EuPdPb (Pnma, 12 atoms per cell, powder, Rietveld refinement) | experimental | unit cell volume 296 Å³
CoSb3 (skutterudite, Im-3, Z = 8, single crystal, single-crystal X-ray diffraction) | experimental | unit cell volume 739 Å³
Tb (P63/mmc, 2 atoms per cell, diffraction) | experimental | unit cell volume 64 Å³
LiBH8C4OF4 (P21/c, 76 atoms per cell, 110 K, diffraction) | experimental | unit cell volume 746 Å³